DFT results

r²SCAN+rVV10 run on InVTe3 (indium vanadium telluride) (No. 11) finished: theoretical direct gap Eg^dir = 0.49 eV, theoretical band-gap energy (incl. SOC) = 0.39 eV
DFT-HSE06 run on stannite-type CuZn2InSe4 finished: theoretical direct gap Eg^dir = 1.48 eV, theoretical band-gap energy (incl. SOC) = 1.38 eV
DFT-HSE06 run on RbNiCrCl6 (rubidium nickel chromium chloride) (No. 149) finished: theoretical direct gap Eg^dir = 4.16 eV
DFT-HSE06 run on AgBi5Se8 (silver bismuth selenide) (No. 216) finished: theoretical direct gap Eg^dir = 1.80 eV, theoretical band-gap energy (incl. SOC) = 1.08 eV, theoretical direct gap Eg,dir with spin-orbit coupling included = 1.17 eV
DFT-HSE06 run on LiAsF6 (R-3) finished: theoretical direct gap Eg^dir = 8.39 eV, theoretical band-gap energy (incl. SOC) = 8.38 eV
DFT-HSE06 run on Mg3SiO5 (P63mc) finished: theoretical direct gap Eg^dir = 3.58 eV
DFT-HSE06 run on MnFeCrO4 (P4122) finished: theoretical direct gap Eg^dir = 2.68 eV
r²SCAN+rVV10 run on Ta2O5 (tantalum oxide) (No. 12) finished: theoretical direct gap Eg^dir = 3.47 eV, theoretical band-gap energy (incl. SOC) = 2.80 eV [expt.: Ta2O5 (Amm2): band gap 4.0 eV (powder, diffuse reflectance); Ta2O5 (phase not stated): band gap 4.0 eV]
DFT-HSE06 run on Ho(OH)2Cl (P21/m) (remark: 4f levels left out) finished: theoretical direct gap Eg^dir = 6.23 eV
DFT-HSE06 run on AgVI4 (silver vanadium iodide) (No. 12) finished: theoretical direct gap Eg^dir = 0.45 eV
DFT-HSE06 run on ordered In0.75Ga1.25O3 (No. 230) finished: theoretical direct gap Eg^dir = 3.39 eV, theoretical band-gap energy (incl. SOC) = 3.39 eV
DFT-HSE06 run on C10H12ClNO3S (No. 2) finished: theoretical direct gap Eg^dir = 4.84 eV, theoretical band-gap energy (incl. SOC) = 4.80 eV
DFT-HSE06 run on Li2MgGeTe4 (No. 82) finished: theoretical direct gap Eg^dir = 2.14 eV, theoretical band-gap energy (incl. SOC) = 1.67 eV
DFT-HSE06 run on Rb2Zr(IO3)6 (No. 148) finished: theoretical direct gap Eg^dir = 4.98 eV, theoretical band-gap energy (incl. SOC) = 4.68 eV, theoretical direct gap Eg,dir with spin-orbit coupling included = 4.90 eV
HSE06+D3 run on AgAlP2S6 (No. 13) finished: theoretical direct gap Eg^dir = 3.11 eV, density = 3.31 g/cm³, signed distance to the hull of all other phases (positive above) = 5 meV atom⁻¹
DFT-r2SCAN run on FeSi-type RuGe finished: theoretical direct gap Eg^dir = 0.28 eV [expt.: band gap 0.15 eV (B20 cubic, ceramic, electrical resistivity)]
DFT-r2SCAN run on RbTl2BiF6 (rubidium thallium bismuth fluoride) (No. 14) finished: theoretical direct gap Eg^dir = 4.45 eV, theoretical band-gap energy (incl. SOC) = 4.01 eV
DFT-HSE06 run on Na2LaYTe4 (P2/m) finished: theoretical direct gap Eg^dir = 1.92 eV, theoretical band-gap energy (incl. SOC) = 1.62 eV, theoretical direct gap Eg,dir with spin-orbit coupling included = 1.63 eV
GW (G0W0 from r²SCAN) run on Ag2CdSiTe4 (No. 121) finished: theoretical direct gap Eg^dir = 1.20 eV, Z(VBM) = 0.75, Z factor at the conduction band edge = 0.77, theoretical band-gap energy (incl. SOC) = 1.01 eV, theoretical direct gap Eg,dir with spin-orbit coupling included = 1.01 eV
DFT-HSE06 run on Cs2VI2Cl4 (Immm) finished: theoretical direct gap Eg^dir = 1.42 eV
DFT-HSE06 run on Cu2TiSe3 (copper titanium selenide) (No. 11) finished: theoretical direct gap Eg^dir = 0.94 eV, theoretical band-gap energy (incl. SOC) = 0.90 eV, theoretical direct gap Eg,dir with spin-orbit coupling included = 0.94 eV
DFT-HSE06 run on FrCaBr3 (francium calcium bromide) (No. 221) finished: theoretical direct gap Eg^dir = 5.74 eV, theoretical band-gap energy (incl. SOC) = 5.42 eV, theoretical direct gap Eg,dir with spin-orbit coupling included = 5.51 eV
B3LYP run on Zn2GeO4 (No. 148), r²SCAN-relaxed geometry finished: theoretical direct gap Eg^dir = 4.33 eV [expt.: band gap 4.6 eV (willemite)]
DFT-HSE06 run on CsTlGe2Te3 (No. 198) finished: theoretical direct gap Eg^dir = 1.74 eV, theoretical band-gap energy (incl. SOC) = 1.45 eV